DFT results

- LaCoHf₂N₄ [Cmcm]: r²SCAN with spin–orbit coupling net spin magnetization 0.24 T
- Y₃Cu₃Sb₄ [I4̄3d], H in an interstitial position: DD-RSH-CAM trap level Et − Ev (+/0) 0.42 eV, trap depth Ec − Et (+/0) 0.00 eV
- MgIn₅Ga₄ [P4/mmm]: r²SCAN E_form 0.1 eV atom⁻¹
- C₁₈H₃₀Cl₂O₂P₂PtS₂ [P1̄]: r²SCAN+rVV10 Bader partial charge averaged over Pt sites 0.21 e, Bader partial charge averaged over H sites 0.07 e, Bader partial charge averaged over C sites -0.19 e, Bader partial charge averaged over P sites 2.12 e, Bader partial charge averaged over O sites -1.40 e, Bader partial charge averaged over S sites 0.27 e
- chlorothiazide form I (C₇H₆O₄N₃S₂Cl): r²SCAN+rVV10 volume per atom 11 A^3/atom; vs measured: volume = 11.34 Å³/atom (130 K, diffraction)
- BaCa₆Mg [R3̄m]: r²SCAN absorption cross section per particle volume (C_abs/V) for a small sphere immersed in water, 400 to 700 nm 68 μm²/μm³, absorption cross section per particle volume (C_abs/V) for a small sphere immersed in water, 700 to 1350 nm 5.6 μm²/μm³
- Rb₃AlO₃ [C2/m]: r²SCAN dNN(Al–O) 1.76 Å, dNN(Rb–O) 2.73 Å
- NaCdSb [Pnma]: r²SCAN+rVV10 volume per atom 26 A^3/atom